Simulation summary

When IrBO3 (R-3c, no. 167) is calculated with HSE06 hybrid DFT, the calculated smallest direct gap is 3.569 eV and the median energy of the optical transitions is 9.883 eV.
When PbCa4Te5 (I4/mmm, no. 139) (pressurized to 1 GPa) is calculated with AK13, the calculated smallest direct gap is 1.852 eV.
When LiK2Sb (F-43m, no. 216) is calculated with HSE06 hybrid DFT, the calculated smallest direct gap is 1.659 eV and the hole mass (harmonic mean over directions) is 0.406 m_e.
We ran HISS on In2Zn2MgO6 (R3m, no. 160) (biaxial ε_∥ = -1%, (11-20) plane) and found that its calculated smallest direct gap is 3.564 eV.
We ran vdW-DF2 on chalcopyrite ZnSiP2 (I-42d, no. 122) (-3% strain applied along the [110] axis) and found that its calculated smallest direct gap is 1.671 eV. Experimentally, unstrained ZnSiP2 (I-42d) has a smallest direct gap of 2.96 eV (298 K).
When massicot (PbO) (biaxial ε_∥ = +3.6%, (100) plane) is calculated with r2SCAN+rVV10, the calculated smallest direct gap is 2.676 eV. Experimentally, unstrained PbO (P4/nmm) has a smallest direct gap of 2.84 eV (300 K, optical absorption).
We ran DFT (PBEsol) on SnPbAuI7 (P1) and found that its calculated smallest direct gap is 0.849 eV.
When Ta2SnO6 (C2/m) (-0.8% biaxial strain in the (001) plane) is calculated with DFT (PBEsol), the calculated smallest direct gap is 2.546 eV.
When AlNaS2 (R-3m, no. 166) is calculated with DFT (PBEsol), the calculated smallest direct gap is 1.116 eV.
We ran HSE06 hybrid DFT on Sr4Li4AsPBi2 (P-6m2) and found that its calculated smallest direct gap is 1.480 eV.
When CdSe (R3m) (-2% uniaxial strain along [1-100]) is calculated with HSE06 hybrid DFT, the calculated smallest direct gap is 1.471 eV, the energy relative to the unstrained cell is 1.648 meV/atom and the uniaxial stress, positive in tension is -0.893 GPa. In experiments on unstrained CdSe (hexagonal, P63mc), the band gap is 1.7 eV.
We ran DFT (PBEsol) on SOCl2 (P2_1/c, no. 14) and found that its calculated smallest direct gap is 3.837 eV.
When the (11-20) surface plane of Cd3Mg2S4Te (R3m, no. 160) (t_film = 4.2 Å) is calculated with HISS, the calculated smallest direct gap is 3.676 eV.
We ran DD-RSH-CAM+SOC on Hg2PCl2 (C2/m, no. 12) and found that its calculated smallest direct gap is 3.531 eV.
When AuCs2I3Br2 (P-1, no. 2) is calculated with DFT (PBEsol), the calculated smallest direct gap is 0.255 eV.
When Ga2InBP4 (P-4m2, no. 115) is calculated with DFT (PBEsol), the calculated smallest direct gap is 0.338 eV.
When Ga2O3 (Pnnm, no. 58) (in the unit cell of Al2O3) is calculated with DFT (PBEsol), the calculated smallest direct gap is 1.504 eV. Measurements on unstrained Ga2O3 (β, C2/m) find a smallest direct gap of 4.9 eV (ARPES).
When SnSi5C6 (Pmm2) is calculated with DFT (PBEsol), the calculated smallest direct gap is 0.898 eV.
When the (110) surface plane of KRbBrI (P4/mmm, no. 123) (t_film = 10.4 Å) is calculated with HSE06+D3(BJ), the calculated smallest direct gap is 5.066 eV.
We ran PBEsol+D3(BJ) on SnF4 (I-43m, no. 217) (pressurized to 6 GPa) and found that its calculated smallest direct gap is 1.452 eV.
When In2CdGeAs4 (I-42m, no. 121) is calculated with HSE06 hybrid DFT, the calculated smallest direct gap is 0.402 eV.
When Hg2SO4 (P2/c) (-1.2% biaxial strain in the (001) plane) is calculated with rev-vdW-DF2, the calculated smallest direct gap is 2.629 eV.
We ran HSE06 hybrid DFT on the (11-20) surface plane of HgNa2K2As2 (R-3m, no. 166) (t_film = 10.6 Å) and found that its calculated smallest direct gap is 1.190 eV.
We ran ωB97X on CuK5SbAs (R3m, no. 160) and found that its calculated smallest direct gap is 5.318 eV.